| compound | space group | system | functional | result | measured |
|---|---|---|---|---|---|
| lithium metagallate | I-42d | - | mBEEF | mean atomic volume 10.7 A^3/atom | LiGaO2 (Pna21): volume 10.75 Å³/atom (diffraction) |
| Y2CSe | R3m | at 600 K | r2SCAN | median mean free path of heat carriers 12 nm; median heat-carrier speed 3.0 km/s; median relaxation time τ of the heat carriers 4.0 ps | - |
| Al9Pt3Mg2 | Cmcm | - | r2SCAN | average atomic basin volume of magnesium from Bader analysis 6.4 Å3; average atomic basin volume of platinum from Bader analysis 39.7 Å3; average atomic basin volume of aluminum from Bader analysis 10.6 Å3 | - |
| B2 GaCo | - | +3.6% uniaxial strain along [001] | HSE06 | calculated energy gap 0.00 eV | - |
| EuCaRb2Sb2 | P-4m2 | - | r2SCAN+rVV10 | closest Ca–Sb contact distance 3.20 Å; closest Eu–Sb contact distance 3.20 Å; closest Rb–Sb contact distance 3.68 Å | - |
| TaBa2N3 | Cmcm | - | r2SCAN | m*h,a 2.0 m_e; hole effective mass along the c axis 5.9 m_e; b-axis hole effective mass 10 m_e | - |
| Zn2O2H2 | Cmc2_1 | - | r2SCAN | modulus of rigidity 14 GPa; elastic modulus (E) 39 GPa | - |
| C11H12Cl4CuN2 | C2/c | - | r2SCAN+rVV10 | copper site moment 0.58 Bohr magnetons | - |